First-principles data

With r²SCAN, we obtain for Ca6Mg5Sn (space group #65) a Bader volume averaged over Ca sites of 17.6 Å3, a Bader volume averaged over Mg sites of 40.7 Å3 and a Bader volume averaged over Sn sites of 55.2 Å3.

Calculations on chalcostibite copper antimony disulfide (-2.4% (100) biaxial strain) with r²SCAN (remark: without LO-TO splitting) yield a highest-frequency Γ mode without LO–TO splitting of 356 1/cm. Measurements on CuSbS2 (orthorhombic chalcostibite, Pnma) find a highest zone-centre phonon of 332 cm⁻¹ (film, Raman spectroscopy).

Calculations on amorphous Hf-Ta-Y-Si-O (cation ratio Hf:Ta:Y:Si = 63:19:12:6) with r2SCAN+rVV10 (remark: a learned potential made the glass) yield a κ_min (Cahill-Pohl, 300 K) of 0.87 W m⁻¹ K⁻¹, a Cahill-Pohl minimum thermal conductivity at high temperature of 0.96 W m⁻¹ K⁻¹, a longitudinal elastic wave speed of 4.64 km s⁻¹ and a vT of 2.36 km s⁻¹.

With r²SCAN, we obtain for NiP (space group Cmc21) a superconducting Tc for a Coulomb pseudopotential of 0.10 of 0.00 K and a superconducting Tc for a Coulomb pseudopotential of 0.16 of 0.00 K.

With r2SCAN+U, we obtain for Ba4CoRe2O12 (space group R-3m) a per-axis rms displacement of Ba atoms from equilibrium at 0 K of 0.036 Å, a per-axis rms displacement of Co atoms from equilibrium at 0 K of 0.041 Å, a per-axis rms displacement of Re atoms from equilibrium at 0 K of 0.027 Å and a per-axis rms displacement of O atoms from equilibrium at 0 K of 0.059 Å.

Calculations on CaTi4O8 (space group C2/m) with r2SCAN+U yield a B/G of 1.58, a vl of 7.05 km s⁻¹, a vt of 4.13 km s⁻¹, an average elastic wave velocity vm of 4.58 km s⁻¹, a θD of 576 K and a theoretical minimum κL of 1.5 W m⁻¹ K⁻¹.

Calculations on the (110) facet of TaRuFeAl (space group #216) (thickness t = 4.2 Å) with HSE06 (remark: doubtful) yield an electron work function of 4.57 eV.

With r2SCAN+rVV10, we obtain for InSnSb2 (space group #166) an unscreened free-carrier plasma energy ħω_p of 7.60 eV, a ħω of the lowest plasmon of 14.14 eV, a Q_LSP (−ε′/ε″) at 633 nm of 0.98, a percentage of solar radiation absorbed by an opaque slab of 22 %, a luminous transmittance of a 10 nm thick film of 12 % and a width of the energy range where the principal components of Re ε differ in sign of 0.00 eV.

With r²SCAN, we obtain for Sc6Sn2C (space group Fm-3m) a magnetic polarization J of 0.18 T and a spin polarization at the Fermi level of 36 %.

Calculations on Ba4SrCa (space group #10) with r²SCAN yield a Ba 5d contribution to N(EF) in states per eV per Ba atom of 1.01, a Sr 4d contribution to N(EF) in states per eV per Sr atom of 0.57 and a Ca 3d contribution to N(EF) in states per eV per Ca atom of 0.52.

Calculations on LaAlTeO6 (space group #163) with r²SCAN yield a per-axis rms displacement of La atoms from equilibrium at 298 K of 0.078 Å, a per-axis rms displacement of Al atoms from equilibrium at 298 K of 0.068 Å, a per-axis rms displacement of Te atoms from equilibrium at 298 K of 0.059 Å and a per-axis rms displacement of O atoms from equilibrium at 298 K of 0.082 Å.

Calculations on the (010) facet of Ba2CaPd3O6 (space group #69) (terminated by a half-occupied layer of Ba, with Ba beneath) with r²SCAN yield a mean of the two principal surface stresses (tension positive) of -0.2 N/m.

With r²SCAN, we obtain for CuInSeS (space group #24) (T/K = 300) a size of cubic forces relative to harmonic forces in per cent for classical thermal motion of 22, a four-phonon percentage of the total scattering rate of heat-carrying phonons of 17 and a percentage of lattice thermal conductivity from wave-like tunnelling of 2.

With r²SCAN, we obtain for TmPtGe (space group #62) a Tm 5d orbital occupancy per atom of 2.1, an occupied Tm 5d band center relative to the Fermi level of -3.10 eV, a Pt 5d orbital occupancy per atom of 8.9, an occupied Pt 5d band center relative to the Fermi level of -3.91 eV, a Ge 4s orbital occupancy per atom of 1.4 and an occupied Ge 4s band center relative to the Fermi level of -9.31 eV.

With r2SCAN+rVV10, we obtain for TaMoSe3Te (space group Cm) a ΔHf of -0.73 eV/atom.

Calculations on Sn3(PO4)F3 (space group #146) with r²SCAN (remark: signs depend on the cell's orientation) yield a d11 coefficient for second-harmonic generation of -1.23 pm/V, a d22 coefficient for second-harmonic generation of 0.59 pm/V, a d33 coefficient for second-harmonic generation of -0.55 pm/V and a d31 coefficient for second-harmonic generation of 0.30 pm/V.